First-principles data

Task: estimate the r2SCAN+D3 result for wurtzite cadmium selenide.
Answer: isotropic shear modulus 14.4 GPa, isotropic Young's modulus 39.7 GPa, isotropic Poisson's ratio 0.377, elastic constant C11 73.9 GPa, elastic constant C12 46.5 GPa and elastic constant C13 39.6 GPa
Experiment gives CdSe (P63mc) a shear modulus of 15 GPa (polycrystal, 298 K), a Young's modulus of 41 GPa (polycrystal, 298 K), a Poisson's ratio of 0.37, a C11 of 74.1 GPa, a C12 of 45.2 GPa (hexagonal, single crystal, constant electric field) and a C13 of 39.3 GPa (hexagonal, point group 6mm, single crystal).

Task: estimate the optB88-vdW result for kieserite-type FeSO4·H2O.
Answer: isotropic shear modulus 25.4 GPa, isotropic Young's modulus 65.8 GPa, isotropic Poisson's ratio 0.296, elastic constant C11 128 GPa, elastic constant C12 59.2 GPa and elastic constant C13 34.9 GPa

Q: What does revPBE give for chalcopyrite zinc germanium arsenide?
A: The isotropic shear modulus is 36.0 GPa, the isotropic Young's modulus is 88.8 GPa, the isotropic Poisson's ratio is 0.232, the elastic constant C11 is 88.8 GPa, the elastic constant C12 is 38.0 GPa and the elastic constant C13 is 38.8 GPa.

Q: What does vdW-DF3-opt2 give for tetragonal CsPb2Br5?
A: The isotropic shear modulus is 11.2 GPa, the isotropic Young's modulus is 28.2 GPa, the isotropic Poisson's ratio is 0.255, the elastic constant C11 is 39.3 GPa, the elastic constant C12 is 22.6 GPa and the elastic constant C13 is 10.6 GPa.

Task: estimate the LDA result for NaOsO3 in Pnma, No. 62.
Answer: isotropic shear modulus 95.5 GPa, isotropic Young's modulus 241 GPa, isotropic Poisson's ratio 0.263, elastic constant C11 307 GPa, elastic constant C12 70.9 GPa and elastic constant C13 163 GPa

Q: What does r2SCANh give for fluorite-type strontium chloride in Fm-3m, No. 225?
A: The isotropic shear modulus is 15.1 GPa, the isotropic Young's modulus is 40.0 GPa, the isotropic Poisson's ratio is 0.322, the elastic constant C11 is 74.0 GPa, the elastic constant C12 is 19.2 GPa and the elastic constant C13 is 19.2 GPa.
Measurements on it find a shear modulus of 14.69 GPa (fluorite, 300 K, Hill average from single-crystal constants, resonance), a Poisson's ratio of 0.292, a C11 of 70.2 GPa (195 K, ultrasonic pulse echo) and a C12 of 16.4 GPa (195 K, ultrasonic pulse echo).

Task: estimate the AM05 result for D03 Fe3Ga in Fm-3m, No. 225.
Answer: isotropic shear modulus 81.3 GPa, isotropic Young's modulus 216 GPa, isotropic Poisson's ratio 0.327, elastic constant C11 246 GPa, elastic constant C12 188 GPa and elastic constant C13 188 GPa

Q: What does PBE give for skutterudite CoAs3 in Im-3?
A: The isotropic shear modulus is 84.4 GPa, the isotropic Young's modulus is 203 GPa, the isotropic Poisson's ratio is 0.204, the elastic constant C11 is 243 GPa, the elastic constant C12 is 50.0 GPa and the elastic constant C13 is 50.0 GPa.

Q: What does vdW-DF3-opt2 give for spinel-type potassium zinc cyanide?
A: The isotropic shear modulus is 3.73 GPa, the isotropic Young's modulus is 10.5 GPa, the isotropic Poisson's ratio is 0.412, the elastic constant C11 is 27.0 GPa, the elastic constant C12 is 16.3 GPa and the elastic constant C13 is 16.3 GPa.

Task: estimate the revPBE result for monazite-(Nd) (neodymium orthophosphate).
Answer: isotropic shear modulus 47.7 GPa, isotropic Young's modulus 123 GPa, isotropic Poisson's ratio 0.292, elastic constant C11 218 GPa, elastic constant C12 68.1 GPa and elastic constant C13 74.3 GPa
Experimentally, NdPO4 (P21/c) has a shear modulus of 63 GPa (polycrystal) and a Young's modulus of 157 GPa (monazite).

Q: What does optB86b-vdW give for hauerite (manganese disulfide) in Pa-3, No. 205?
A: The isotropic shear modulus is 106 GPa, the isotropic Young's modulus is 256 GPa, the isotropic Poisson's ratio is 0.211, the elastic constant C11 is 360 GPa, the elastic constant C12 is 41.5 GPa and the elastic constant C13 is 41.5 GPa.

Q: What does RPBE give for RbTiO(PO4) in Pna21?
A: The isotropic shear modulus is 39.9 GPa, the isotropic Young's modulus is 99.9 GPa, the isotropic Poisson's ratio is 0.252, the elastic constant C11 is 114 GPa, the elastic constant C12 is 37.8 GPa and the elastic constant C13 is 40.9 GPa.

Task: estimate the HSE06 result for monoclinic zinc tungstate.
Answer: isotropic shear modulus 48.1 GPa, isotropic Young's modulus 130 GPa, isotropic Poisson's ratio 0.352, elastic constant C11 235 GPa, elastic constant C12 94.4 GPa and elastic constant C13 120 GPa

Task: estimate the LDA result for CeRu2Si2 in I4/mmm, No. 139.
Answer: isotropic shear modulus 78.9 GPa, isotropic Young's modulus 205 GPa, isotropic Poisson's ratio 0.299, elastic constant C11 268 GPa, elastic constant C12 170 GPa and elastic constant C13 104 GPa
In the lab, it shows a C11 of 214.5 GPa (tetragonal ThCr2Si2-type, 300 K, elastic constants reported in earlier work), a C12 of 67 GPa (tetragonal ThCr2Si2-type, 300 K, elastic constants reported in earlier work) and a C13 of 80.6 GPa (tetragonal ThCr2Si2-type, 300 K, elastic constants reported in earlier work).

Task: estimate the RPBE result for zirconium orthosilicate (ZrSiO4) in I4_1/amd, No. 141.
Answer: isotropic shear modulus 92.0 GPa, isotropic Young's modulus 237 GPa, isotropic Poisson's ratio 0.290, elastic constant C11 337 GPa, elastic constant C12 50.8 GPa and elastic constant C13 136 GPa
Measurements on ZrSiO4 (I41/amd) find a shear modulus of 108.92 GPa (zircon, single crystal, 298 K, Hill average from single-crystal elastic constants, ultrasonic pulse), a Young's modulus of 206 GPa (zircon), a Poisson's ratio of 0.25 (zircon, 298 K), a C11 of 424.4 GPa (zircon), a C12 of 69.7 GPa (zircon, single crystal, 298 K, nonmetamict) and a C13 of 149.5 GPa (ultrasonic pulse superposition and phase comparison).

Q: What does r2SCAN+D3 give for europium hexaboride (EuB6) in Pm-3m, No. 221?
A: The isotropic shear modulus is 119 GPa, the isotropic Young's modulus is 286 GPa, the isotropic Poisson's ratio is 0.204, the elastic constant C11 is 464 GPa, the elastic constant C12 is 9.0 GPa and the elastic constant C13 is 9.0 GPa.
Measurements on it find a C11 of 415 GPa (single crystal, 200 K, ultrasonic) and a C12 of 42 GPa (single crystal, 200 K, ultrasonic).

Task: estimate the LAK result for smithsonite (zinc carbonate) in R-3c, No. 167.
Answer: isotropic shear modulus 58.2 GPa, isotropic Young's modulus 153 GPa, isotropic Poisson's ratio 0.316, elastic constant C11 265 GPa, elastic constant C12 120 GPa and elastic constant C13 86.5 GPa

Task: estimate the r2SCAN result for cesium thiocyanate (CsSCN) in Pnma, No. 62.
Answer: isotropic shear modulus 5.02 GPa, isotropic Young's modulus 13.4 GPa, isotropic Poisson's ratio 0.334, elastic constant C11 19.1 GPa, elastic constant C12 7.0 GPa and elastic constant C13 14.3 GPa

Q: What does rVV10 give for hcp thallium metal?
A: The isotropic shear modulus is 6.18 GPa, the isotropic Young's modulus is 17.4 GPa, the isotropic Poisson's ratio is 0.406, the elastic constant C11 is 36.1 GPa, the elastic constant C12 is 28.6 GPa and the elastic constant C13 is 24.4 GPa.
As measured, it has a shear modulus of 2.8 GPa (hexagonal), a Young's modulus of 7.89 GPa, a Poisson's ratio of 0.428 (single crystal, Hill average of measured single-crystal constants), a C11 of 41.9 GPa (hexagonal, single crystal, 298 K), a C12 of 36.6 GPa (hexagonal, single crystal, 298 K) and a C13 of 29.9 GPa (hexagonal, single crystal, 298 K).

Q: What does optB86b-vdW give for rock-salt strontia?
A: The isotropic shear modulus is 59.0 GPa, the isotropic Young's modulus is 146 GPa, the isotropic Poisson's ratio is 0.235, the elastic constant C11 is 183 GPa, the elastic constant C12 is 45.9 GPa and the elastic constant C13 is 45.9 GPa.
As measured, it has a shear modulus of 58.7 GPa, a Young's modulus of 143 GPa (cubic, polycrystal, 293 K), a Poisson's ratio of 0.21 (cubic, polycrystal, 293 K), a C11 of 160.1 GPa (cubic, single crystal, 300 K) and a C12 of 43.5 GPa (rock salt, single crystal).

Task: estimate the PBE0 result for Cu6Sn5 in C2/c, No. 15.
Answer: isotropic shear modulus 51.5 GPa, isotropic Young's modulus 129 GPa, isotropic Poisson's ratio 0.254, elastic constant C11 158 GPa, elastic constant C12 56.0 GPa and elastic constant C13 49.7 GPa
As measured, it has a shear modulus of 35.9 GPa (ultrasonic pulse-echo), a Young's modulus of 112.3 GPa (η, monoclinic) and a Poisson's ratio of 0.31 (ultrasonic pulse-echo).

Task: estimate the PBE0 result for trigonal LN.
Answer: isotropic shear modulus 65.9 GPa, isotropic Young's modulus 166 GPa, isotropic Poisson's ratio 0.261, elastic constant C11 207 GPa, elastic constant C12 61.0 GPa and elastic constant C13 66.4 GPa
When it is measured, the shear modulus is 68 GPa, the Young's modulus is 170 GPa, the Poisson's ratio is 0.261 (trigonal, single crystal, 298 K, Hill average of single-crystal constants, adiabatic, ultrasonic pulse), the C11 is 203 GPa (trigonal, 298 K), the C12 is 53 GPa (trigonal, single crystal, 298 K) and the C13 is 75 GPa (single crystal).